DFT results

* NiBr2F8 (P-1, No. 2): r2SCAN+rVV10 Br–F nearest-neighbor distance 1.79 Å, Ni–F nearest-neighbor distance 1.96 Å
* Sc4GeCAs (I4mm, No. 107): DFT-r2SCAN Vzz at the As nucleus -6.80 ×10²¹ V/m², electric field gradient asymmetry η at the arsenic nucleus 0.00, absolute value of eQV_zz/h at the arsenic nucleus 51.1 MHz, max. NQR freq. (As) 25.6 MHz
* MgNiPt2 (Cmmm): DFT-r2SCAN n(Ni 3d) per atom summed over filled states 8.7, nickel 3d band centre (filled states only, Fermi level at zero) -1.80 eV, n(Pt 5d) per atom summed over filled states 9.2, platinum 5d band centre (filled states only, Fermi level at zero) -3.43 eV
* Mg14FeSn (Amm2, No. 38): DFT-r2SCAN V/N 21.6 Å³/atom
* NiCoFeF6 (P4_2nm, No. 102): r2SCAN+U mean net atomic charge of Ni from Bader analysis 1.51 e, mean net atomic charge of Co from Bader analysis 1.56 e, mean net atomic charge of Fe from Bader analysis 1.61 e, mean net atomic charge of F from Bader analysis -0.78 e
* Na(H2S)(SeH) (C2/m, No. 12): r2SCAN+rVV10 effective electron mass at 5° to the c direction 0.40 mₑ, effective mass of conduction electrons along a direction inclined 5° to the reciprocal lattice vector a* 0.47 mₑ, electron effective mass me* along the b direction 0.49 mₑ
* Li2O2 (C2/m), interstitial H: r2SCAN with HSE06 band edges (remark: further charges may be stable) ZPL (e⁻ capture at q = 0) 2.69 eV, lattice relaxation energy for electron capture by the 0 charge state 1.15 eV, mean phonon energy Eph for capture of an electron by the 0 charge state 95 meV, lower bound on the HR factor for electron capture at charge 0 12.0, classical barrier for nonradiative electron capture in the 0 charge state 0.52 eV, luminescence band maximum for radiative capture of an electron by the defect with charge 0 1.54 eV
* Ti3NbAl2N2 (P3m1, No. 156): DFT-HSE06 density of states within about 0.2 eV of the Fermi energy 0.339 states/eV per atom
* Sr2SeS (P4/nmm): r2SCAN+rVV10 E above hull 9 meV per atom, E_coh per atom 4.85 eV atom⁻¹, crystal density 4.12 g/cm³
* Cu2U3O8(CO3)2(OH)2·4H2O (P-1, No. 2): r2SCAN+U+rVV10 Vzz at the Cu nucleus -17.7 ×10²¹ V/m², electric field gradient asymmetry η at the copper nucleus 0.13, absolute value of eQV_zz/h at the copper nucleus 93.9 MHz, max. NQR freq. (Cu) 47.1 MHz, Vzz at the C nucleus 2.63 ×10²¹ V/m², electric field gradient asymmetry η at the carbon nucleus 0.21
* GaSiTe3 (C2/m, No. 12): r2SCAN+rVV10 (remark: without LO-TO splitting) highest Γ-point phonon frequency 479 cm^-1
* V6IrAl (Pm-3, No. 200): DFT-r2SCAN shortest V–V distance 2.36 Å, V–Ir nearest-neighbor distance 2.66 Å, V–Al nearest-neighbor distance 2.67 Å
* ReTe8Se7O32 (P1, No. 1): DFT-r2SCAN (remark: the magnetic order is undecided) maximum on-site magnetic moment 0.29 μ_B, magnetic polarization J 0.02 T, energy of the lowest non-ferromagnetic order relative to the ferromagnetic state 0.0 meV per magnetic atom
* LaFe2SiP (I4mm): DFT-r2SCAN bulk elastic modulus 94 GPa
* C14H20N6O8S2Zn (P-1): r2SCAN+rVV10 electron effective mass m* 7.30 mₑ
* BaAlF6 (R-3m): DFT-r2SCAN average phonon frequency 253 cm^-1, Debye temperature ΘD based on the mean phonon frequency ⟨ω⟩ 485 K, largest phonon DOS gap 125 cm^-1, E_ZPE 47.0 meV per atom, constant-volume specific heat (Cv, 298 K) 0.616 kJ/(kg K)
* TbZn(110)/Bi2S3(100) stack: r2SCAN+rVV10 with HSE06 band edges (remark: this method failed a lab check: a barrier's change between two metals on one substrate; 4f levels left out) electron Schottky barrier -0.161 eV, hole Schottky barrier 1.79 eV
* hafnium pentatelluride (Cmcm, No. 63), electron transport: HSE06 + SOC thermopower at 900 K for a doping level of 1e+18 cm⁻³ -68 μV K⁻¹, thermopower at 900 K for a doping level of 1e+19 cm⁻³ -93 μV K⁻¹, thermopower at 900 K for a doping level of 1e+20 cm⁻³ -212 μV K⁻¹, thermopower at 900 K for a doping level of 1e+21 cm⁻³ -114 μV K⁻¹
* MgTi4S7 (P-3m1, No. 164): r2SCAN+rVV10 (remark: the magnetic order is undecided) maximum on-site magnetic moment 0.70 μ_B, magnetic polarization J 0.00 T, unsigned degree of spin polarisation at EF 0.00 %, energy of the lowest non-ferromagnetic order relative to the ferromagnetic state -3 meV per magnetic atom
* Sb6SeS5 (P1), at 2 GPa: DFT (LDA) density of states within about 0.4 eV of the Fermi energy 0.177 states/eV per atom
* Nb2AlC MAX phase (P63/mmc): DFT (LDA) a 3.077 Å, c 13.738 Å [measured: a = 3.107, c = 13.888 Å (X-ray diffraction)]
* ScHf3Al8 (P3m1, No. 156): DFT-r2SCAN D(EF) 0.41 per eV per atom
* Sr23HgSi8O40 (P2): a fit to the RPA's screening (on r2SCAN's bands) inverse screening radius 1.39 Å⁻¹
* (H3O)Nd(SO4)2 (P21/c): r2SCAN+rVV10 mean on-site interatomic force constant (IFC) for Nd 227 N/m, mean on-site interatomic force constant (IFC) for H 240 N/m, mean on-site interatomic force constant (IFC) for S 1239 N/m, mean on-site interatomic force constant (IFC) for O 412 N/m
* Heusler Ru2MnGe: DFT-r2SCAN a 5.971 Å [measured: a = 5.985 Å (powder)]
* osmium oxypentafluoride (Pnma, No. 62): r2SCAN+rVV10 opposite-spin valence band edge below the VBM 2.04 eV, conduction band edge splitting ΔEc between spin channels 0.02 eV
* ThMgZn4 (P6/mmm, No. 191): DFT-r2SCAN spectral width of the indefinite-permittivity range 0.00 eV, interband ε2 averaged over 800–2500 nm 45
* PbSn2Se2Te (P3m1): PET-OMAD-S (machine-learned potential) G_Hill 23.05 GPa, Young's modulus (Voigt–Reuss–Hill average) 59.34 GPa, elastic tensor component C11 77.09 GPa, elastic tensor component C12 24.21 GPa, elastic tensor component C13 38.62 GPa, elastic tensor component C33 61.56 GPa
* CoNi5Al2 (I4/mmm, No. 139): PET-OMat-S (machine-learned potential) heat of formation -0.38 eV atom⁻¹
* Zr2Ta3Ir (10-10) surface (P6_3/mmc, No. 194), thickness t = 4.8 Å: r2SCAN+SOC density of states within about 0.2 eV of the Fermi energy 1.332 states/eV per atom
* TaMoN(001)/AgSbF6(100) interface: r2SCAN+rVV10 shortest interfacial contact distance 1.99 Å, dipole-induced potential shift at the interface -2.41 eV
* Ba4Ru3O10 (Cmce, No. 64): DFT-r2SCAN rms atomic displacement of barium per Cartesian direction at 298 K 0.090 Å, rms atomic displacement of ruthenium per Cartesian direction at 298 K 0.063 Å, rms atomic displacement of oxygen per Cartesian direction at 298 K 0.097 Å